[TASK] zinc blende BP, uniaxial strain ε = +2.4% along [111]: calculated band gap = 1.40 eV [measured: unstrained BP (zinc blende, F-43m): band gap 2.0 eV]
[DFT-PBEsol] Al₃Cu in R-3m: mass density = 4.047 g/cm3, mean nearest-neighbor separation = 2.632 angstrom, cell parameter a = 2.829 angstrom, unit-cell parameter c = 25.67 angstrom, average Cu-site bond length (6 nearest neighbors) = 2.570 angstrom
[hybrid DFT (HSE06)] HgPdO2 in C2/m: E_f = -0.38 eV atom⁻¹
[hybrid DFT (HSE06)] jalpaite (CuAg₃S₂): calculated band gap = 0.98 eV [measured: band gap 1.05 eV (room-temperature tetragonal, powder, 300 K, diffuse reflectance)]
[r2SCAN+rVV10] YLiCs₂Br₆ in Fm-3m: mass density = 4.24 g/cm3, energy above the lowest-energy combination of other phases = -16 meV per atom, cohesive energy (E_coh) = 3.74 eV atom⁻¹ [measured: YLiCs2Br6 (Fm-3m): density 4.1 g/cm³ (Ce-doped scintillator, 6Li-enriched)]
[hybrid DFT (HSE06)] VN₃S₂Cl₂ in P-1: calculated E_g (direct) = 1.80 eV
[DFT (r2SCAN)] WKF₇ in Cmcm: mass density = 3.64 g/cm3, cohesive energy (E_coh) = 4.65 eV atom⁻¹
[DFT (r2SCAN)] NbTa₂EuO₆ in Immm: mass density = 9.38 g/cm3, cohesive energy (E_coh) = 7.06 eV atom⁻¹, Fermi-level density of states = 0.10 per eV per atom
[DFT-PBEsol] Ta2Mo3 in R-3m: min. optical phonon freq. at Γ (imag. as negative) = 154.8 1/cm, phonon contribution to the basal-plane electrical resistivity at 300 K = 5.224 micro-ohm cm, phonon-induced electrical resistivity in the c direction at 300 K = 6.339 micro-ohm cm, electron-phonon coupling constant λ = 0.229, electron MFP at 300 K = 18.17 nm [measured: Mo0.6Ta0.4 (alloy, Im-3m): resistivity 21.2 μΩ cm (273 K, dc four-probe)]
[rev-vdW-DF2] AlBN₂ in Cm, under biaxial strain of +1% in the (001) plane: B_0 = 201 GPa
[the RPA on the volume (on PBEsol's orbitals)] open-framework Si (Si24) in Cmcm: RPA equilibrium volume = 21.76 Å³/atom [measured: Si (Fd-3m): volume 20.02 Å³/atom (diffraction)]
[DFT-PBEsol] In₂Ni in I4/mcm: average linear CTE at 300 K from full quasi-harmonic PBEsol calculations = 20.4 ppm/K, magnitude ratio of negative to positive mode contributions to the CTE at 300 K (PBEsol) = 0.0 %